Calculated properties

Te vacancy in MgZnTe2 (P-4m2) (in the growth that favours it most) was studied in r²SCAN+rVV10 with HSE06 band edges (remark: further charges may be stable), where its formation energy with Fermi level in mid gap equals 2.49 eV.
zirconium manganese phosphide (Zr6MnP2) (P-62m) was studied in DFT-r2SCAN, where its electrons per atom (filled shells, Zr 4d) equals 3.1, its band centre from the Fermi level (filled shells, Zr 4d) equals -1.77 eV, its electrons per atom (filled shells, Mn 3d) equals 5.7, its band centre from the Fermi level (filled shells, Mn 3d) equals -2.37 eV, its electrons per atom (filled shells, P 3p) equals 3.8 and its band centre from the Fermi level (filled shells, P 3p) equals -3.86 eV.
Within DFT-r2SCAN, the Mn-Pt compound Mn3Pt (P-4m2) is found to have a computed band gap of 0.00 eV. In the lab, Mn3Pt (cubic L1_2, Pm-3m) shows a band gap of 0 eV (metallic, no gap).
AgNi2Te3 (P-3m1) was studied in DFT-r2SCAN, where its states at Fermi level with spin-orbit coupling equals 0.24 per eV per atom.
Within DFT-r2SCAN, americium molybdenum oxide (AmMoO5) (P21/c) is found to have a field gradient Vzz (Mo) of 2.82 ×10²¹ V/m², a field gradient's asymmetry (Mo) of 0.53, a quadrupole coupling size (Mo) of 1.50 MHz and a highest NQR line (Mo) of 0.429 MHz.
Within TASK, C4H21NO6 (P21/m) (at 0.5 GPa) is found to have a mean electron effective mass of 0.89 m_e.
zirconium disulphide (P63mc) was studied in r²SCAN+rVV10, where its elastic constant (C11) equals 141 GPa, its elastic constant (C12) equals 29.1 GPa, its elastic constant (C13) equals 9.4 GPa, its elastic constant (C33) equals 34.1 GPa and its elastic constant (C44) equals 6.5 GPa.
Within DFT-r2SCAN, SnMgSi2O6 (C2/c) is found to have an energy above hull of 93 meV/atom, a cohesive energy of 5.76 eV/atom, a density of 3.71 g/cm³ and a formation energy with spin-orbit coupling of -2.626 eV/atom.
the La-Mg-Pd-Au compound La3Mg3PdAu2 (P-62m) was studied in DFT-r2SCAN, where its nearest neighbours (Mg–Pd) equals 2.77 Å, its nearest neighbours (Mg–Au) equals 3.12 Å and its nearest neighbours (La–Au) equals 3.16 Å.
BaLaMg6 (Amm2) was studied in DFT-r2SCAN, where its states at the Fermi level equals 1.07 per eV per atom.
sodium cadmium tin bromide (Na2CdSnBr6) (R3) was studied in PET-MAD-S 1.6 (machine-learned potential), where its shear modulus (Hill average) equals 9.08 GPa, its Young's modulus (Hill average) equals 24.16 GPa, its elastic constant C11 equals 33.94 GPa, its elastic constant C12 equals 17.05 GPa, its elastic constant C13 equals 19.09 GPa and its elastic constant C33 equals 35.59 GPa.
BiSr2BaIBr2 (P4/mmm) was studied in DFT-HSE06, where its computed band gap equals 1.50 eV.
Within r²SCAN+U, calcium cadmium manganese fluoride (CaCdMnF6) (P42nm) is found to have a hole mass (in the ab plane) of 4.3 m_e.
Interstitial Cu (Cu_{i}) in o-phosphoric anhydride was studied in r²SCAN with HSE06 band edges, where its unpaired electrons (charge +2) equals 1, its unpaired electrons (charge +1) equals 0.00 and its unpaired electrons (charge -1) equals 0.00.
Within DFT-PBEsol, ordered GaP0.5Sb0.5 (Cm) is found to have a formation energy of -0.20 eV/atom.
calcium lanthanum yttrium sulfide (Ca2LaYS4) (P2/m) was studied in DFT-r2SCAN, where its formation energy equals -2.35 eV/atom.
Within r²SCAN+U, calcium copper fluoride (CaCuF4) (Cmc21) is found to have an energy above hull of 90 meV/atom and a density of 3.87 g/cm³.
Within DFT-r2SCAN, La2RhCu (P21/m) is found to have a unscreened plasma energy of free electrons of 3.98 eV, a least unscreened plasma energy over polarisations of 3.39 eV, a plasmonic quality −ε1/ε2 at 633 nm of 0.03, a sunlight absorbed by an opaque piece of 43 %, a daylight through a 10 nm film of 26 % and a mean interband ε2 from 800 to 2500 nm of 26.
Within EAM (force field), the Ni-Ag compound Ni7Ag (Fm-3m) is found to have a lowest optical phonon at the zone centre (negative if imaginary) of 97.01 cm⁻¹.
Within DFT-PBEsol, CZSiS (Pc) (-0.75% biaxial strain in the (001) plane) is found to have a volume of 17.4 Å³/atom. When unstrained Cu2ZnSiS4 (Pmn21) is measured, the volume is 18.26 Å³/atom (296 K, diffraction).
LaMg16Al12 (R3m) was studied in DFT-r2SCAN, where its plasma frequency equals 3.55 eV, its rms Fermi velocity equals 5.65 ×10⁵ m/s, its resistivity times mean free path equals 24.7 ×10⁻¹⁶ Ω m², its lowest plasma frequency equals 3.49 eV, its highest plasma frequency equals 3.64 eV and its resistivity times mean free path along best axis equals 23.8 ×10⁻¹⁶ Ω m².
Within r²SCAN+U+rVV10, CoCs2Br2F2 (C2/m) is found to have a Curie Weiss temperature of 6.9 K.
Within r²SCAN+rVV10, (C2H6OS)(CHBr3) (Cc) is found to have an electron mass (at 2° from [10−1]) of 2.0 m_e, an electron mass (along b) of 4.8 m_e and an electron mass (at 18° from [101]) of 7.0 m_e.
Within PET-OMat-S (machine-learned potential), SnPb3SeTe3 (P4/mmm) is found to have a formation energy of -0.41 eV/atom.
Within DFT-r2SCAN, CaPd4Bi2 (P42/mnm) is found to have an absorption of a small sphere in water (400 to 700 nm) of 24 μm²/μm³ and an absorption of a small sphere in water (700 to 1350 nm) of 4.5 μm²/μm³.
Ca3Cd6BiSb2 (C2/m) was studied in DFT-PBEsol, where its density equals 7.050 g/cm³, its mean distance to the nearest neighbour equals 3.109 Å, its lattice constant a equals 11.75 Å, its lattice constant b equals 6.304 Å, its lattice constant c equals 7.984 Å and its β of the conventional cell equals 96.53 °.
A sheet of CdBr2 was studied in DFT (LDA), where its ionization energy equals 7.43 eV.
tungsten platinum sulfide (WPt2S6) (C2/m) was studied in DFT-HSE06, where its computed band gap equals 0.00 eV.
O vacancy in Ba3(BO3)As (P63/mmc) was studied in r²SCAN with HSE06 band edges (remark: further charges may be stable), where its emission width at 300 K (electron capture at charge +1) equals 0.57 eV.
rubidium titanium selenide (Rb2TiSe3) (Cmcm) was studied in r²SCAN+rVV10, where its field gradient Vzz (Rb) equals 3.56 ×10²¹ V/m², its field gradient's asymmetry (Rb) equals 0.87, its quadrupole coupling size (Rb) equals 11.5 MHz, its highest NQR line (Rb) equals 6.43 MHz, its field gradient Vzz (Ti) equals -1.29 ×10²¹ V/m² and its field gradient's asymmetry (Ti) equals 0.52.
Within r²SCAN+U, YCu3O4 (Pm-3n) is found to have a mean Bader charge (Y) of 2.25 e, a mean Bader charge (Cu) of 0.89 e and a mean Bader charge (O) of -1.23 e.
The (130) facet of Zr-Rh-Zn compound ZrRhZn (Cmcm) (Rh termination above Zr) was studied in DFT-r2SCAN, where its outer atoms move out from slab middle (Rh) equals -0.25 Å.